First-principles data

RPBE run on (111)-oriented half-Heusler NiZnSb surface finished: hydrogen adsorption energy calculated with the RPBE functional = -0.17 eV, adsorption energy of CH₃ calculated with the RPBE functional = 0.68 eV, H adsorption energy minus CH₃ adsorption energy (RPBE) = -0.85 eV
hybrid DFT (HSE06) run on Ga₂S₂Se (space group I4₁md), Al substitutional on Ga (Al_Ga), 1 in 12 finished: computed widest band gap in the vicinity of the Fermi level = 3.514 eV, computed energy of the lowest unoccupied state relative to the highest occupied state = 3.514 eV
DFT (r2SCAN) run on Y₃Ni₂Zn (space group P4/mmm) finished: small-sphere absorption in water over the 400–700 nm range = 23 μm²/μm³, small-sphere absorption in water over the 700–1350 nm range = 7.7 μm²/μm³
DFT (r2SCAN) run on (112̄0)-oriented Fe₆Ge₂B surface (space group P6̄2m), top layer Fe, then 2 Fe, Fe and Ge₂B finished: work function = 4.4 eV
r2SCAN+rVV10 run on Li2(N2H4)(BH4)2 (space group P212121) finished: volume = 8 Å^3/atom [experiment: volume = 8.78 Å³/atom (298 K, diffraction)]
PET-OMAD-S (machine-learned potential) run on Ti₈GaC₄ (space group I4/m) finished: lowest ω_opt(Γ) (< 0 if imaginary) = 22.33 cm^-1
r2SCAN+rVV10 run on Ag₂GaAlTe₄ (space group I4̄), aluminum–gallium anti-site defect pair, charge: 0 finished: antisite pair formation energy (nearby sites) = -0.01 eV
optB88-vdW run on wolframite-type NiWO₄, -0.75% biaxial strain in the (010) plane (remark: not the ground state) finished: maximum site-projected spin moment = 1.558 μB [experiment: unstrained NiWO4 (P2/c): ordered moment = 2.25 μB (single crystal, for Ni, single-crystal neutron diffraction)]
DFT (r2SCAN) run on Y2MnFeO6 (space group P21/c) (remark: the magnetic order is undecided) finished: maximum local magnetic moment = 3.76 μB, saturation magnetisation μ_0M_s = 0.10 T, energy of the lowest non-ferromagnetic order relative to the ferromagnetic state = -134 meV per magnetic atom
DFT (r2SCAN) run on NiPt₂InTe₂ (space group P6₃/mmc) (remark: the magnetic order is undecided) finished: maximum local magnetic moment = 0.38 μB, saturation magnetisation μ_0M_s = 0.05 T, magnitude of the spin polarization at the Fermi level = 9 %, energy of the lowest non-ferromagnetic order relative to the ferromagnetic state = 3 meV per magnetic atom
HSE06 with spin–orbit coupling run on SrAlSi₅O₂N₇ (space group P1), electrons as charge carriers finished: absolute Seebeck coefficient S(T = 900 K) at doping level N = 1e+18 cm⁻³ = -539 μV K⁻¹, absolute Seebeck coefficient S(T = 900 K) at doping level N = 1e+19 cm⁻³ = -342 μV K⁻¹, absolute Seebeck coefficient S(T = 900 K) at doping level N = 1e+20 cm⁻³ = -160 μV K⁻¹
r2SCAN shifted to the HSE06 gap run on RbYSi₂O₆ (space group C2/c) finished: RI at 589 nm (26° from the c axis) = 1.66, refractive index along the b axis at 589 nm = 1.70, index of refraction at 589 nm along a principal axis tilted 37° from a = 1.70
DFT (PBEsol) run on NiSn, (112̄0)-oriented film, about 14 Å thick finished: work function = 4.6 eV
DFT (PBEsol) run on Y₂Ni₂Si (space group Immm) finished: E_f = -0.7 eV atom⁻¹
DFT (r2SCAN) run on ZrPtZn₂ (space group F4̄3m) finished: DOS at the Fermi level = 0.39 per eV per atom
DFT (r2SCAN) run on Ca₅B₃O₉F (space group Cm) (remark: without LO-TO splitting) finished: highest-frequency Γ mode without LO–TO splitting = 1342 cm^-1